First-principles data

With r2SCAN+rVV10, we obtain for RbVSe2 (space group No. 70) a centroid of the Rb-projected phonon DOS of 65 cm^-1, a centroid of the V-projected phonon DOS of 246 cm^-1 and a centroid of the Se-projected phonon DOS of 127 cm^-1.
With revTPSS, we obtain for LaV2Al20 (space group No. 227) a length of lattice vector a of 14.484 Å. As measured, LaV2Al20 (Fd-3m) has a = 14.622 Å (CeCr2Al20-type cubic, powder, 300 K, X-ray diffraction).
Calculations on PtIrTe6 (space group No. 148) with r2SCAN+rVV10 yield an ε″ (interband, 0.5 eV) of 45, an ε″ (interband, 0.75 eV) of 35, an ε″ (interband, 1 eV) of 36, an ε″ (interband, 1.25 eV) of 34, an ε″ (interband, 1.5 eV) of 29 and an ε″ (interband, 2 eV) of 29.
Calculations on SrGaSi (space group P-6m2) with r²SCAN yield an intraband plasma frequency Ωp of 4.1 eV, an RMS Fermi speed of 0.69 ×10⁶ m/s, an electron–phonon coupling-weighted log-average phonon energy ħω_log of 2.3 meV, a λ-weighted rms phonon frequency √⟨ω²⟩ of 6.8 meV, an Eliashberg function moment 2∫ω α²F(ω) dω of 170 meV² and a λ-weighted median phonon energy of 2.3 meV.
Calculations on Ca3Pt7Zn2 (space group No. 166) with r²SCAN (remark: metallic, and in good metals electrons carry most of the heat) yield a ratio of bulk modulus to shear modulus of 2.49, a longitudinal acoustic velocity of 4.25 km/s, a shear wave velocity of 2.17 km/s, an average elastic wave velocity vm of 2.44 km/s, a Debye temperature of 276 K and a glass limit of κ_lat of 0.69 W m⁻¹ K⁻¹.
Calculations on BeO (space group P42/mnm) (+4.5% biaxial strain in the (110) plane) with HSE06+BSE yield an Eb (lowest direct exciton) of 0.621 eV, an EX (lowest bright state) of 7.630 eV and an index of refraction n at a wavelength of 589 nm accounting for electron-hole attraction of 1.757. As measured, unstrained BeO (hexagonal, P63mc) has a refractive index of 1.719 (293 K). As measured, unstrained BeO (wurtzite, P63mc) has an exciton binding energy of 175 meV.
With GW (G₀W₀@r2SCAN), we obtain for La3AuO6 (space group No. 10) a calculated minimum direct band gap of 3.652 eV.
With r2SCAN+rVV10 with HSE06 band edges, we obtain for a RhSi(100) contact to In2O3(100) (remark: this method failed a lab check: a barrier's change between two metals on one substrate) an n-type Schottky barrier of -0.266 eV and a p-type Schottky barrier of 2.87 eV.
Calculations on NaOsF6 (space group R-3m) with HSE06 yield a ρ_calc of 4.731 g/cm^3, a ⟨dNN⟩ of 1.989 Å, a length of lattice vector a of 7.388 Å and a lattice parameter c of 7.289 Å.
With PBEsol+SOC, we obtain for a hexagonal UPt3(0001) slab (slab thickness = 5.0 Å) (remark: doubtful) a surface energy per unit area of 1.57 J/m^2.
Calculations on Sr5Sb3F (space group No. 140) with r2SCAN+rVV10 yield a shear modulus of 24.9 GPa, a modulus of elasticity in tension of 61.1 GPa, a Poisson's coefficient ν of 0.22, a ρ_calc of 4.69 g/cm^3, a bulk modulus B of 37.0 GPa and a Ranganathan–Ostoja-Starzewski anisotropy index of 0.19.
Calculations on K2PtCl6-type potassium hexahydridosilicate with the RPA on formation and cohesion (on r2SCAN's orbitals) yield a compound formation energy from RPA total energies of -0.23 eV per atom.
With GW (G₀W₀@r2SCAN), we obtain for a two-dimensional structure of In2GaTeSe2 (space group No. 8) (1 monolayer) a calculated minimum direct band gap of 2.950 eV.
With r2SCAN+U, we obtain for CsPu(PO4)2 (space group No. 147) a ΔEf of -2.67 eV per atom.
Calculations on K2TlGaCl4 (space group P2/m) with r2SCAN+rVV10 shifted to the HSE06 gap yield a photon energy hν at the 1 per micron onset of direct absorption of 4.48 eV, a calculated onset energy in excess of the band gap Eg of 0.14 eV, a photon energy hν at the 10 per micron onset of direct absorption of 4.98 eV, a linear absorption coefficient (direct transitions, 589 nm) of 0.00 per μm and an ideal PCE at 0.5 μm absorber thickness (direct transitions only) of 0.0 %.
Calculations on hexagonal MoS2(0001)/AlSb(111)B with r2SCAN+rVV10 with HSE06 band edges yield a VBO (MoS2 relative to AlSb) of -0.847 eV and a CBO (MoS2 relative to AlSb) of -0.955 eV.
Calculations on LiHfF5 (space group No. 15) with r²SCAN yield a modulus of the hafnium nuclear quadrupole coupling e²Qq/h of 2820 MHz and a highest nuclear quadrupole resonance frequency of hafnium of 604 MHz.
Calculations on TaNbZr2Ti4As4 (space group Amm2) with rMS-RPBEl yield an electronic density of states near the Fermi level (within about 0.4 eV) of 0.640 states/eV per atom.
Calculations on Sn substituting for Ge in HfPtGe (space group Pnma) (1 in 8) with PBEsol yield a substitutional energy of 1.08 eV.
With HSE12s, we obtain for FeNi4Cu2 (space group C2/m) (remark: doubtful: it relaxed to a cell whose proportions differ from the given one's by over 8%) an electronic density of states near the Fermi level (within about 0.2 eV) of 0.274 states/eV per atom, a spin polarization around the Fermi energy of -14.90 % and a maximum local spin moment of 3.478 μB.
Calculations on In3GaSe3S (space group No. 160) (shear strain of +2.4% between the [11-20] and [0001] directions) with r2SCAN+D3(BJ) yield a directionally averaged hole effective mass (harmonic mean) of 0.266 m₀, a strain energy Es of 0.443 meV/atom and a shear stress of 0.225 GPa.
Calculations on ZrMo2O8 (zirconium(IV) molybdate) (space group No. 15) ([001] axis strained by -2.25%, remaining dimensions unchanged) with PBEsol yield a lowest zone-centre optic mode frequency (negative when imaginary) of 61.11 cm^-1, a mean clamped-ion dielectric constant of 5.013 and an isotropically averaged refractive index n(λ → ∞) of 2.239.
With r²SCAN, we obtain for Hf substituting for Ta (site 3 of 3) in Ta5Mo4 (space group P-3m1) (1 in 20) a length of lattice vector a of 4.575 Å, a lattice parameter c of 8.382 Å, an average distance from the dopant site to its 14 nearest neighbors of 3.011 Å and an atomic volume change ΔΩ/Ω0 of 0.523 %.
With r2SCAN+D3(BJ)-ATM, we obtain for KRhO2 (space group No. 164) a lowest zone-centre optic mode frequency (negative when imaginary) of 105.7 cm^-1, a mean clamped-ion dielectric constant of 5.606 and an isotropically averaged refractive index n(λ → ∞) of 2.368.